Q: What does derived from HSE06, and from the study of self-trapping (r2SCAN+rVV10, with the carrier's self-interaction removed), with any spin-orbit correction give for K2SbAsF10 in P1?
A: The calculated band gap (including any spin-orbit correction) minus the self-trapped hole level depth is 1.68 eV.

Q: What does r2SCAN give for Fe2Rh5Al in Pbam?
A: The ⟨V_Bader⟩(Fe) is 10.0 Å³, the ⟨V_Bader⟩(Rh) is 16.6 Å³ and the ⟨V_Bader⟩(Al) is 4.9 Å³.

Task: estimate the HSE06 result for a neutral missing Ga atom (VGa) (site 4 of 4) in InGa4AsSb4 in Cm (30-atom cell, chemical potentials of the pure elements) (remark: doubtful: it includes the strain energy of another functional's geometry).
Answer: E_f 3.1 eV

Q: What does r2SCAN give for a (101) slab of Co5CdIn10 in Pm?
A: The surface energy σ is 0.8 J/m^2.

Task: estimate the r2SCAN result for Nb2RuSi2 in P4/mbm.
Answer: compression modulus 218 GPa

Q: What does r2SCAN give for CaFeSb2 in P4/nmm?
A: The formation energy per atom is -0.5 eV atom⁻¹.

Task: estimate the r2SCAN+rVV10 result for TlSbTe2(01-12) (R-3m)/MoO3(100) (Pnma).
Answer: work of interfacial separation 0.331 J/m^2, minimum interfacial distance 2.88 Å and interface dipole potential step ΔV -1.76 eV

Task: estimate the r2SCAN result for laurionite-type lead hydroxide iodide.
Answer: Pb-projected ⟨ωph⟩ 63 cm^-1, O-projected ⟨ωph⟩ 347 cm^-1, H-projected ⟨ωph⟩ 1588 cm^-1 and I-projected ⟨ωph⟩ 62 cm^-1

Task: estimate the r2SCAN+rVV10 result for amorphous Te0.63Se0.27Ge0.1 (remark: a learned potential made the glass).
Answer: density 5.243 g/cm^3, elastic modulus (E) 18.216 GPa, mean number of nearest neighbours 2.390, avg. bond length 2.659 Å and energy of formation from the elements 0.030 eV atom⁻¹

Q: What does r2SCAN+U give for CuFe3(PO4)4 in Pm?
A: The formation energy per atom is -2.1 eV atom⁻¹.

Q: What does r2SCAN give for ScVO4 in Cmcm?
A: The calculated V(∂Eg^dir/∂V) is -1.36 eV and the K is 85.7 GPa.
When ScVO4 (zircon, I41/amd) is measured, the bulk modulus is 178 GPa (300 K, high-pressure powder XRD).

Task: estimate the r2SCAN + spin-orbit coupling result for holes in Y2Cu2O2TeSe in P4mm.
Answer: Seebeck coefficient at 300 K and a carrier concentration of 1e+18 cm⁻³ 480 μV K⁻¹, Seebeck coefficient at 300 K and a carrier concentration of 1e+19 cm⁻³ 292 μV K⁻¹, Seebeck coefficient at 300 K and a carrier concentration of 1e+20 cm⁻³ 158 μV K⁻¹ and Seebeck coefficient at 300 K and a carrier concentration of 1e+21 cm⁻³ 85 μV K⁻¹

Q: What does r2SCAN give for Ti8CN4 in R-3m?
A: The unscreened intraband plasma energy is 3.29 eV, the lowest unscreened intraband plasma energy over electric-field directions is 2.88 eV, the lowest plasmon energy is 14.67 eV, the solar absorptance of an opaque sample is 44 %, the T_vis of a 10 nm film is 24 % and the bandwidth of hyperbolic dispersion is 0.00 eV.

Task: estimate the r2SCAN result for Sm5Ru19P12 in P-62m.
Answer: density of states at the Fermi level 0.44 per eV per atom

Task: estimate the PET-MAD-S 1.6 (machine-learned potential) result for AgAuGa2Se4 in Ama2.
Answer: max. Γ phonon freq. (computed cell) 275.1 cm^-1 and ΔE relative to the I-4 configuration 60.66 meV per atom

Task: estimate the r2SCAN result for Zr3VRu4 in P4/mmm.
Answer: ρλ along the worst axis 27.4 ×10⁻¹⁶ Ω m²

Q: What does r2SCAN+rVV10 give for La2Y2CBi2 in I4/mmm (remark: metallic, and in good metals electrons carry most of the heat)?
A: The bulk/shear modulus ratio is 2.19, the longitudinal wave velocity is 3.79 km s⁻¹, the shear-wave speed cs is 2.02 km s⁻¹, the average speed of sound is 2.25 km s⁻¹, the TD is 220 K and the κL,min is 0.47 W/m·K.

Q: What does PET-OMAD-S (machine-learned potential) give for Mg3Zn4S5Se2 in R3m?
A: The frequency of the lowest Γ-point optical mode (negative values denote imaginary frequencies) is 27.18 cm^-1, the orientation-averaged phonon thermal conductivity at 300 K is 8.627 W/m·K, the κL (⊥ c, 300 K) is 9.942 W/m·K, the c-axis lattice thermal conductivity at 300 K is 5.995 W/m·K and the Tr(κL)/3 at 300 K with zero isotopic mass variance is 9.040 W/m·K.

Q: What does r2SCAN+rVV10 give for amorphous Sb18Si7Te70Se5 (remark: a learned potential made the glass)?
A: The density is 5.50 g/cm^3.

Q: What does r2SCAN give for a neutral missing Ge atom (VGe) in Co3Ge2 in R-3m (6c site (0, 0, 0.33), under Ge-rich conditions)?
A: The E_f (unrelaxed) is 2.37 eV.

Task: estimate the r2SCAN+U result for ZnNiO2 in R-3m.
Answer: pressure shift rate of the highest-frequency vibrational mode 3.4 cm-1/GPa, mode Grüneisen parameter γ(ω_max) 1.28, smallest Gruneisen parameter of phonon modes at 50 cm-1 and above 1.28 and bulk modulus 202 GPa

Task: estimate the r2SCAN result for Rb5NpO6 in C2/m.
Answer: hull distance 0.0 meV per atom, crystal binding energy relative to isolated atoms 4.26 eV atom⁻¹, density 5.14 g/cm^3 and formation energy with SOC -2.196 eV atom⁻¹

Task: estimate the r2SCAN+rVV10 result for Y6GeAs2Te3 in C2/m.
Answer: formation energy per atom -1.7 eV atom⁻¹

Task: estimate the r2SCAN result for Rb3RhH6 in Fm-3m.
Answer: calculated lowest direct band-gap energy E_dir 3.404 eV